With optPBE-vdW, we obtain for LiHTe in Ama2, #40 a lowest optical phonon at the zone centre (negative if imaginary) of 57.77 cm⁻¹.
Calculations on wolframite InNbO$_4$ with CAM-B3LYP yield a lowest optical phonon at the zone centre (negative if imaginary) of 122.2 cm⁻¹.
Calculations on InGa$_2$Ge in Pmmm, #47 with PBEsol yield a lowest optical phonon at the zone centre (negative if imaginary) of 14.33 cm⁻¹.
Calculations on Cd$_3$SSe$_2$ in Cmc2$_1$, #36 with r2SCAN yield a lowest optical phonon at the zone centre (negative if imaginary) of 36.25 cm⁻¹, a mean lattice thermal conductivity at 300 K of 7.280 W/(m K) and a mean lattice thermal conductivity at 300 K with a single isotope of each element of 7.463 W/(m K).
With PBEsol, we obtain for Y2ScInO in P4/mmm a lowest optical phonon at the zone centre (negative if imaginary) of 111.0 cm⁻¹, a resistivity from phonons at 300 K (in the basal plane) of 37.40 μΩ cm, a resistivity from phonons at 300 K (along c) of 37.98 μΩ cm, an electron-phonon coupling constant λ of 0.512 and an electrons' mean free path at 300 K of 4.475 nm.
Calculations on AlB3P2Bi2 in Cmm2 with PET-OMat-S (machine-learned potential) yield a lowest optical phonon at the zone centre (negative if imaginary) of -131.8 cm⁻¹.
With BEEF-vdW, we obtain for PtNi$_2$Ga$_3$ in P4/mmm, #123 a lowest optical phonon at the zone centre (negative if imaginary) of 50.95 cm⁻¹.
With GFN1-xTB (tight binding), we obtain for 2H-WSe$_2$ (remark: doubtful: it relaxed to a cell whose proportions differ from the given one's by over 8%) a lowest optical phonon at the zone centre (negative if imaginary) of 23.71 cm⁻¹.
With PBEsol, we obtain for K$_4$InI$_3$Br$_2$ in C2/m, #12 a lowest optical phonon at the zone centre (negative if imaginary) of 21.07 cm⁻¹, a mean electronic relative permittivity of 3.553 and a long-wavelength refractive index (mean over directions) of 1.885.
Calculations on ZnAl$_2$S$_4$ in R$\bar{3}$m, #166 with r2SCAN+D3(BJ) yield a lowest optical phonon at the zone centre (negative if imaginary) of 56.67 cm⁻¹.
Calculations on CaN2Cl2 in C2/m (+1.6% biaxial strain in the (001) plane) with HSE06+D3 yield a lowest optical phonon at the zone centre (negative if imaginary) of 30.41 cm⁻¹.
Calculations on Mo$_2$RuCu in Fm$\bar{3}$m, #225 with PET-OMat-S (machine-learned potential) yield a lowest optical phonon at the zone centre (negative if imaginary) of -96.94 cm⁻¹.
Calculations on Sr$_2$PtH$_4$ in I4/mmm, #139 (+2% biaxial strain in the (001) plane, other dimensions held) with PBEsol yield a lowest optical phonon at the zone centre (negative if imaginary) of 78.91 cm⁻¹.
Calculations on La$_2$AsTe in R$\bar{3}$m, #166 (-1% biaxial strain in the (11-20) plane) with PET-OMat-S (machine-learned potential) yield a lowest optical phonon at the zone centre (negative if imaginary) of 95.64 cm⁻¹.
With PET-OMAD-S (machine-learned potential), we obtain for Pb$_4$Sn$_2$S$_3$Se$_3$ in Cm, #8 a lowest optical phonon at the zone centre (negative if imaginary) of 31.33 cm⁻¹.
Calculations on Sr3CaSe8 in P2 (+0.8% uniaxial strain along [001]) with PET-MAD-S 1.6+D3(BJ) (machine-learned potential) yield a lowest optical phonon at the zone centre (negative if imaginary) of 51.60 cm⁻¹.
With PET-OMAD-S (machine-learned potential), we obtain for TlGa$_2$AlAs$_4$ in I$\bar{4}$2m, #121 a lowest optical phonon at the zone centre (negative if imaginary) of 45.95 cm⁻¹.
With HSE06, we obtain for cubic Zr$_3$N$_4$ (-1% biaxial strain in the (001) plane) a lowest optical phonon at the zone centre (negative if imaginary) of 137.7 cm⁻¹.
Calculations on Al$_2$BAs$_3$ in I$\bar{4}$m2, #119 (+0.75% biaxial strain in the (001) plane) with r2SCAN yield a lowest optical phonon at the zone centre (negative if imaginary) of 95.17 cm⁻¹, a mean lattice thermal conductivity at 300 K of 43.35 W/(m K), a lattice thermal conductivity across the c axis at 300 K of 48.66 W/(m K) and a mean lattice thermal conductivity at 300 K with a single isotope of each element of 43.60 W/(m K).
Calculations on YNi$_2$Sb in P6$_3$/mmc, #194 with PET-OMat-S (machine-learned potential) yield a lowest optical phonon at the zone centre (negative if imaginary) of 79.29 cm⁻¹.
Calculations on 2H-WS$_2$ in P6$_3$/mmc, #194 (-4.5% uniaxial strain along [1-100]) with rev-vdW-DF2 yield a lowest optical phonon at the zone centre (negative if imaginary) of 24.98 cm⁻¹, a mean lattice thermal conductivity at 300 K of 122.3 W/(m K), a lattice thermal conductivity across the c axis at 300 K of 182.2 W/(m K) and a mean lattice thermal conductivity at 300 K with a single isotope of each element of 158.3 W/(m K). When unstrained WS2 (P63/mmc) is measured, the thermal conductivity is 53 W/(m K) (bilayer) and the thermal conductivity is 124 W/(m K) (in the basal plane, 295 K).
Calculations on SnSi$_2$CGe$_2$ in Imm2, #44 with PET-MAD-S 1.6 (machine-learned potential) yield a lowest optical phonon at the zone centre (negative if imaginary) of 86.04 cm⁻¹.
With PET-OMat-S+D3(BJ) (machine-learned potential), we obtain for Sn$_3$PtS$_6$Se$_2$ in P3m1, #156 (-1.2% uniaxial strain along [11-20]) a lowest optical phonon at the zone centre (negative if imaginary) of 17.02 cm⁻¹.
Calculations on CaIrPtSi2 in I-4m2 with PBEsol yield a lowest optical phonon at the zone centre (negative if imaginary) of 105.7 cm⁻¹.